Calculated properties

## LiCd2GaS4 (I-42m), at the lattice parameters of LiZn2GaS4
B3LYP results
calculated Eg^dir: 3.822 eV

## Rb2AuCuTe2, (100) slab, ~8 Å thick, indexed on the ordered crystal's axes, outermost Rb replaced by Tl
TASK results
calculated Eg^dir: 0.949 eV

## BaLaNS (Pca21)
DFT (LDA) results
calculated Eg^dir: 1.114 eV

## ordered Si0.25Ge0.75O2 (P-4), biaxially strained by +1.2% in the (001) plane
r2SCAN50 results
calculated Eg^dir: 10.11 eV
strain energy: 0.606 meV atom⁻¹
average in-plane normal stress (+ tensile, − compressive): 0.515 GPa

## Ca3Mg6BiSb2As3 (P31m)
sX-LDA results
calculated Eg^dir: 1.082 eV
direction-averaged hole mass mh (harmonic mean): 0.254 m0

## TiIrBi (F-43m), at p = 2 GPa
DFT-PBEsol results
calculated Eg^dir: 0.830 eV

## γ-InSe (R3m)
DD-r2SCANH results
calculated Eg^dir: 1.427 eV
expt.: smallest direct gap 1.35 eV (rhombohedral)

## MgGeN2 (R3m)
rev-vdW-DF2 results
calculated Eg^dir: 0.200 eV
expt.: MgGeN2 (Pna21): band gap 4.28 eV (film, optical transmittance)

## Pt2AgS4 (P2/m)
vdW-DF3-opt1 results
calculated Eg^dir: 0.690 eV

## CsMg4Bi3 (P4/mmm)
DFT (LDA) results
calculated Eg^dir: 0.641 eV

## RhAsSe (P213)
DD-RSH-CAM results
calculated Eg^dir: 1.836 eV

## ZrSe2 (R-3m), biaxially strained by -0.75% in the (0001) plane
SCAN results
calculated Eg^dir: 1.384 eV
expt.: unstrained ZrSe2 (P-3m1): smallest direct gap 1.61 eV

## CsLaCdTe3 (Cmcm), +0.75% uniaxial strain along [100]
hybrid DFT (HSE06) results
calculated Eg^dir: 2.502 eV
strain energy: 0.248 meV atom⁻¹
σ (uniaxial, tension positive): 0.281 GPa

## AlSiCN (P3m1), biaxially strained by +2.4% in the (0001) plane
r2SCAN50 results
calculated Eg^dir: 7.860 eV

## 3R-CuGaO2, sheared by +1.12% between the [1-100] and [0001] axes
GW (G0W0@HSE06) results
calculated Eg^dir: 4.158 eV
expt.: unstrained CuGaO2 (Pna21): band gap 1.47 eV (powder, diffuse reflectance absorption edge)

## Ga3AlP2As2 (Fmm2)
DD-r2SCANH results
calculated Eg^dir: 2.147 eV

## Rb2MgHF3, (100) slab, thickness ≈ 10 Å, indexed as {100} in the underlying tetragonal cell, Tl substituted for the outermost Rb
DFT-PBEsol results
calculated Eg^dir: 2.574 eV

## CaCdZn2S4 (Amm2)
TASK results
calculated Eg^dir: 3.277 eV

## ZrMnO4 (P21/c), at p = 6 GPa
hybrid DFT (HSE06) results
calculated Eg^dir: 2.516 eV
highest spin moment of any atom: 2.909 μ_B

## RbYS2 (P63/mmc)
r2SCAN-L results
calculated Eg^dir: 3.206 eV

## InGa2P3 (P3m1), biaxially strained by +1.6% in the (0001) plane
hybrid DFT (HSE06) results
calculated Eg^dir: 1.739 eV

## GaP (P42/mnm)
DFT (r2SCAN) results
calculated Eg^dir: 1.652 eV
expt.: GaP (zincblende, F-43m): smallest direct gap 2.78 eV (300 K)

## Cs2K2Mg4SbAs3 (I4mm), -0.75% biaxial strain in the (001) plane
DD-r2SCANH results
calculated Eg^dir: 2.156 eV

## Na2RbPS4 (I-42m)
DD-RSH-CAM results
calculated Eg^dir: 5.116 eV